Simulation summary

orthorhombic Cu3Ge (-0.75% (001) biaxial strain) was studied in r2SCAN (remark: without LO-TO splitting), where its maximum zone-center phonon frequency (no LO-TO splitting) equals 248 1/cm.
HfNSc (P-6m2) was studied in r2SCAN (remark: without LO-TO splitting), where its maximum zone-center phonon frequency (no LO-TO splitting) equals 563 1/cm.
Within r2SCAN, BBaF10P (P-62m) (remark: has imaginary modes; without LO-TO splitting) is found to have a maximum zone-center phonon frequency (no LO-TO splitting) of 1122 1/cm.
Within PET-MAD-S 1.6 (machine-learned potential), BaF6SrZn (Imm2) (remark: without LO-TO splitting) is found to have a maximum zone-center phonon frequency (no LO-TO splitting) of 388 1/cm.
Within MACE-MPA-0 (machine-learned potential), Al4Rh5Ti3 (Pmm2) (remark: without LO-TO splitting) is found to have a maximum zone-center phonon frequency (no LO-TO splitting) of 344 1/cm.
Within PBEsol, KRhTe2 (R-3m) (remark: without LO-TO splitting) is found to have a maximum zone-center phonon frequency (no LO-TO splitting) of 202 1/cm.
Within r2SCAN, HfMnSi (Pnma) (remark: without LO-TO splitting) is found to have a maximum zone-center phonon frequency (no LO-TO splitting) of 391 1/cm.
Within r2SCAN0, GaSiO3 (I41/a) (remark: without LO-TO splitting) is found to have a maximum zone-center phonon frequency (no LO-TO splitting) of 1203 1/cm.
S2Se2SnTa (P-3m1) was studied in rVV10 (remark: without LO-TO splitting), where its maximum zone-center phonon frequency (no LO-TO splitting) equals 337 1/cm.
Within r2SCAN, harmonic, geikielite (MgO3Ti) (R-3) (remark: without LO-TO splitting) is found to have a maximum zone-center phonon frequency (no LO-TO splitting) of 717 1/cm. Experimentally, MgO3Ti (R-3) has a highest zone-centre phonon of 714 cm⁻¹ (powder, 293 K, Raman spectroscopy).
NbPd6Ga (P4/mmm) was studied in PBEsol (remark: without LO-TO splitting), where its maximum zone-center phonon frequency (no LO-TO splitting) equals 227 1/cm.
Within r2SCAN, BaAg2SiS4 (I222) (remark: without LO-TO splitting) is found to have a maximum zone-center phonon frequency (no LO-TO splitting) of 510 1/cm.
ZnInAlS4 (I-4) was studied in r2SCAN (remark: without LO-TO splitting), where its maximum zone-center phonon frequency (no LO-TO splitting) equals 446 1/cm.
Within HSE06+D3(BJ), AcBrGeMg (R-3m) (remark: without LO-TO splitting) is found to have a maximum zone-center phonon frequency (no LO-TO splitting) of 290 1/cm.
HfPd5Zn (P4/mmm) was studied in HSE06 (remark: without LO-TO splitting), where its maximum zone-center phonon frequency (no LO-TO splitting) equals 237 1/cm.
Within PBEsol, In6O (R-3m) (remark: without LO-TO splitting) is found to have a maximum zone-center phonon frequency (no LO-TO splitting) of 490 1/cm.
NaCl-type BrCs was studied in r2SCAN (remark: without LO-TO splitting), where its maximum zone-center phonon frequency (no LO-TO splitting) equals 74 1/cm. In experiments on BrCs (Pm-3m), the highest zone-centre phonon is 76.39 cm⁻¹ (measured phonon dispersion).
Al3InP4 (Pmm2) was studied in r2SCAN (remark: without LO-TO splitting), where its maximum zone-center phonon frequency (no LO-TO splitting) equals 443 1/cm.
Within r2SCAN+rVV10, C4N6Zn (Pnma) (remark: has imaginary modes; without LO-TO splitting) is found to have a maximum zone-center phonon frequency (no LO-TO splitting) of 2356 1/cm.
Ag2GaInTe4 (I-42m) was studied in r2SCAN+rVV10 (remark: without LO-TO splitting), where its maximum zone-center phonon frequency (no LO-TO splitting) equals 212 1/cm.
Within r2SCAN, F6GaH8N2Na (Fm-3m) (remark: has imaginary modes; without LO-TO splitting) is found to have a maximum zone-center phonon frequency (no LO-TO splitting) of 3494 1/cm.
Within r2SCAN+rVV10, I3InO9 (R-3) (remark: without LO-TO splitting) is found to have a maximum zone-center phonon frequency (no LO-TO splitting) of 841 1/cm.
NbRhSb (F-43m) was studied in r2SCAN (remark: has imaginary modes; without LO-TO splitting), where its maximum zone-center phonon frequency (no LO-TO splitting) equals 206 1/cm.
SrLaAgSSe2 (Cmcm) was studied in PET-OMAD-S (machine-learned potential) (remark: without LO-TO splitting), where its maximum zone-center phonon frequency (no LO-TO splitting) equals 223 1/cm.
AlBiCl6 (P21/c) was studied in r2SCAN+rVV10 (remark: without LO-TO splitting), where its maximum zone-center phonon frequency (no LO-TO splitting) equals 533 1/cm.
Within PBEsol, HgMgSe3Zn (Cm) (remark: without LO-TO splitting) is found to have a maximum zone-center phonon frequency (no LO-TO splitting) of 283 1/cm.
NiO2 (P63mc) (+1.5% (0001) biaxial strain) was studied in optB86b-vdW+U (remark: without LO-TO splitting), where its maximum zone-center phonon frequency (no LO-TO splitting) equals 650 1/cm.
MgCrO4 (P21/c) (on the lattice of MgMoO4) was studied in PET-MAD-S 1.6 (machine-learned potential) (remark: without LO-TO splitting), where its maximum zone-center phonon frequency (no LO-TO splitting) equals 995 1/cm.
Cd5Hg3S8 (P3m1) was studied in Stillinger-Weber (force field) (remark: without LO-TO splitting), where its maximum zone-center phonon frequency (no LO-TO splitting) equals 378 1/cm.
Within r2SCAN, CGe5Si2 (Cmm2) (at p = 8 GPa) (remark: without LO-TO splitting) is found to have a maximum zone-center phonon frequency (no LO-TO splitting) of 650 1/cm.
CmHCl2 (R3m) was studied in r2SCAN+rVV10 (remark: without LO-TO splitting), where its maximum zone-center phonon frequency (no LO-TO splitting) equals 1214 1/cm.
Within PET-OMAD-S (machine-learned potential), Heusler Cu2InZr (at p = 8 GPa) (remark: without LO-TO splitting) is found to have a maximum zone-center phonon frequency (no LO-TO splitting) of 215 1/cm.